DFT results

Task: estimate the PBEsol+D3(BJ) result for wurtzite ZnS (P63mc) (+3% biaxial strain in the (0001) plane).
Answer: volume 20 Å³ per atom
Experiment gives unstrained ZnS (P63mc) a volume of 19.81 Å³/atom (diffraction).

Q: What does DFT (r2SCAN) give for tetragonal AlNaGeO<sub>4</sub> (No. 82)?
A: The static dielectric constant is 6.